First-principles data

With DFT-r2SCAN, we obtain for La2 O2 S3 Sn1 (space group Pnma) a volume of 20.8 Å³ per atom.
With DFT-r2SCAN, we obtain for LaRhAs2 (space group Cmcm) a volume of 20.9 Å³ per atom.
With r2SCAN+U+rVV10, we obtain for Br6 Pb1 Ti1 Tl1 (space group P1) a volume of 30.5 Å³ per atom.
With WC, we obtain for HfSe2 (space group P21/c) a volume of 22.6 Å³ per atom.
Calculations on B1 O5 P1 Yb1 (space group P3221) with DFT-r2SCAN yield a volume of 10.8 Å³ per atom.
With r2SCAN+rVV10, we obtain for F8 S1 Si1 (space group R3) a volume of 14.2 Å³ per atom.
Calculations on Au1 La2 Pt3 Si4 (space group P-4m2) with DFT-r2SCAN yield a volume of 18.6 Å³ per atom.
Calculations on C7H5NS5 (space group P-1) (uniaxial strain ε = -1.5% along [100]) with r2SCAN+D3(BJ) yield a volume of 13.6 Å³ per atom.
With DFT-PBEsol, we obtain for niobium diphosphide (NbP2) (space group C2/m) ((001) in-plane biaxial strain of +1%) a volume of 15.8 Å³ per atom.
Calculations on MgRuSn (space group Pmmm) with SCAN yield a volume of 20.0 Å³ per atom.
With r2SCAN+SOC, we obtain for Sb1 Te1 Zn1 (space group Pmn21) a volume of 26.8 Å³ per atom.
Calculations on Fe9 Ta1 W2 (space group R-3m) with DFT-r2SCAN yield a volume of 12.9 Å³ per atom.
With DFT-r2SCAN, we obtain for Au2 Sr3 (space group P4/mbm) a volume of 32.3 Å³ per atom. Experiment gives Au2 Sr3 (R-3) a volume of 32.59 Å³/atom (diffraction).
Calculations on BaV2O6·H2O (space group P212121) with DFT-HSE06 yield a volume of 14.0 Å³ per atom.
Calculations on Cd1 Se2 Te4 Zn5 (space group P3m1) with DFT-HSE06 yield a volume of 28.0 Å³ per atom.
With DFT-r2SCAN, we obtain for Ta2NiRh5 (space group Pbam) a volume of 14.1 Å³ per atom.
Calculations on La1 Mg1 Zn1 (space group P-62m) with DFT (LDA) yield a volume of 23.3 Å³ per atom.
Calculations on ordered Ba0.5Ca0.5Bi2O4 (space group R3m) with DFT-r2SCAN yield a volume of 18.3 Å³ per atom.
With DFT-r2SCAN, we obtain for Al1 Ge1 La2 (space group P21/m) a volume of 28.2 Å³ per atom.
Calculations on Mn2Zn (space group I4/mmm) with DFT-r2SCAN yield a volume of 14.3 Å³ per atom.
Calculations on Ag2 Au1 F6 Ga1 (space group C2/m) with DFT-r2SCAN yield a volume of 14.0 Å³ per atom.
With r2SCAN+U, we obtain for Fe2 Li2 O6 Si1 (space group C222) a volume of 13.8 Å³ per atom.
With HISS, we obtain for Al3 B1 N2 P2 (space group P-4m2) ((001) in-plane biaxial strain of +2.4%) a volume of 12.9 Å³ per atom.
With DFT-PBEsol, we obtain for Cu1 Ti3 (space group P4/mmm) a volume of 15.2 Å³ per atom. Measurements on it find a volume of 15.53 Å³/atom (diffraction).
Calculations on Hf2 Ni1 S4 (space group C2/m) with DFT-r2SCAN yield a volume of 18.0 Å³ per atom.
Calculations on Ag1 In1 Mg2 Se4 (space group Pmn21) with DFT-r2SCAN yield a volume of 27.1 Å³ per atom.
With DFT-r2SCAN, we obtain for In3 Sc6 Zr1 (space group P21/m) a volume of 23.1 Å³ per atom.
With DFT-r2SCAN, we obtain for AgAlO2 (space group Pna21) (+1.5% uniaxial strain along [010]) a volume of 12.8 Å³ per atom. As measured, unstrained AgAlO2 (Pna21) has a volume of 12.73 Å³/atom (diffraction).
Calculations on rhenium(VI) fluoride (ReF6) (space group R-3) with rVV10 yield a volume of 13.9 Å³ per atom.
Calculations on Ag2 Ba6 Zn1 (space group Fmmm) with r2SCAN+rVV10 yield a volume of 42.4 Å³ per atom.
Calculations on Ga2 O6 Ru1 (space group Pmc21) with DFT-r2SCAN yield a volume of 11.3 Å³ per atom.
With DFT-r2SCAN, we obtain for NbZn (space group P4/mmm) a volume of 15.9 Å³ per atom.